Computed values

r²SCAN+rVV10 run on monoclinic BaGdCl₅ [C2/c, no. 15] finished: net magnetic moment μ = 1.0 μ_B/atom
r²SCAN run on Ti3Ge [Pmmn] finished: net magnetic moment μ = 0.0 μ_B/atom
r²SCAN run on bandylite (Cu[B(OH)₄]Cl) finished: net magnetic moment μ = 0.0 μ_B/atom
r²SCAN run on orthorhombic Sc₅Ni₂Te₂ [Pnma, no. 62] finished: net magnetic moment μ = 0.0 μ_B/atom
r²SCAN run on orthorhombic Co₃Au₂AgPb₂ [Amm2, no. 38] finished: net magnetic moment μ = 0.7 μ_B/atom
r²SCAN+rVV10 run on trigonal MgZnGe₂Te₅ [P3m1, no. 156] finished: net magnetic moment μ = 0.0 μ_B/atom
r²SCAN run on orthorhombic TiIrCu₂ [Pnma, no. 62] finished: net magnetic moment μ = 0.0 μ_B/atom
r²SCAN run on hexagonal CoPd₇Si₄ [P-6, no. 174] (remark: the magnetic order is undecided) finished: net magnetic moment μ = 0.0 μ_B/atom
PBEsol+SOC run on orthorhombic Ag₂FeSiS₄ [Fmm2, no. 42] finished: net magnetic moment μ = 0.0 μ_B/atom
r²SCAN run on cubic ZrRh₂Cu [Fm-3m, no. 225] finished: net magnetic moment μ = 0.0 μ_B/atom
r²SCAN run on tetragonal Sc₄MgRu [P4/mmm, no. 123] finished: net magnetic moment μ = 0.0 μ_B/atom
LDA run on tetragonal Fe₂CoNi₄W [P4/mmm, no. 123], periodic 2/2 multilayer finished: net magnetic moment μ = 0.7 μ_B/atom
r²SCAN run on hexagonal HoIr₃B₂ [P6/mmm, no. 191] (remark: 4f moments left out) finished: net magnetic moment μ = 0.0 μ_B/atom
r²SCAN+U run on rhombohedral Sr₂CrOsO₆ [R-3, no. 148] finished: net magnetic moment μ = 0.0 μ_B/atom; vs experiment: saturation moment per atom 0.022 μB (polycrystal, 4.5 K, vibrating-sample magnetometry up to 35 T)
r²SCAN run on orthorhombic Mg₆Ni₅Cu [Cmmm, no. 65] finished: net magnetic moment μ = 0.1 μ_B/atom
r²SCAN run on cubic Co₃InC [Pm-3m, no. 221] finished: net magnetic moment μ = 0.6 μ_B/atom
HSE run on CsKMoOF5 [Imm2], +2% biaxial strain in the (010) plane finished: net magnetic moment μ = 0.1 μ_B/atom
r²SCAN run on orthorhombic Ca₂OSe [Cmcm, no. 63] finished: net magnetic moment μ = 0.0 μ_B/atom
r²SCAN run on tetragonal Fe₃Pt₂Ni₅(110) surface [P4/mmm, no. 123], 7.3-Å-thick slab finished: net magnetic moment μ = 1.4 μ_B/atom
r²SCAN+U run on trigonal MnGeTeO₆ [P-31c, no. 163] finished: net magnetic moment μ = 0.0 μ_B/atom
r²SCAN+U run on Cu2NiF5 [Cmcm] finished: net magnetic moment μ = 0.4 μ_B/atom
r²SCAN run on orthorhombic Ti₂VC₂ [Cmcm, no. 63] finished: net magnetic moment μ = 0.0 μ_B/atom
r²SCAN run on tetragonal ThNiAs₂ [P4/nmm, no. 129] (remark: the magnetic order is undecided) finished: net magnetic moment μ = 0.1 μ_B/atom
HSEsol run on Ag15InAl16Te8S24 [P1] finished: net magnetic moment μ = 0.0 μ_B/atom
r²SCAN+rVV10 run on monoclinic Cu₂CdGeTe₃Se [Cm, no. 8] finished: net magnetic moment μ = 0.0 μ_B/atom
r²SCAN+U run on orthorhombic sodium manganese dioxide finished: net magnetic moment μ = 0.0 μ_B/atom
r²SCAN run on trigonal K₆O [P-3m1, no. 164] finished: net magnetic moment μ = 0.0 μ_B/atom
r²SCAN run on Ti5SnSb2 [I4/mcm] finished: net magnetic moment μ = 0.1 μ_B/atom
SOGGA run on τ-manganese aluminum finished: net magnetic moment μ = 1.2 μ_B/atom
r²SCAN run on tau1-Fe₃Al₃Si₂ finished: net magnetic moment μ = 0.0 μ_B/atom
HISS run on monoclinic Mn₂CoS₂O₄ [Cm, no. 8], uniaxial strain ∥ [010]: -1.6% (remark: doubtful: the k-mesh, or the interpolation on it, may be too coarse) finished: net magnetic moment μ = 0.7 μ_B/atom
r²SCAN run on tetragonal nickel orthotitanate [P4₁22, no. 91] finished: net magnetic moment μ = 0.0 μ_B/atom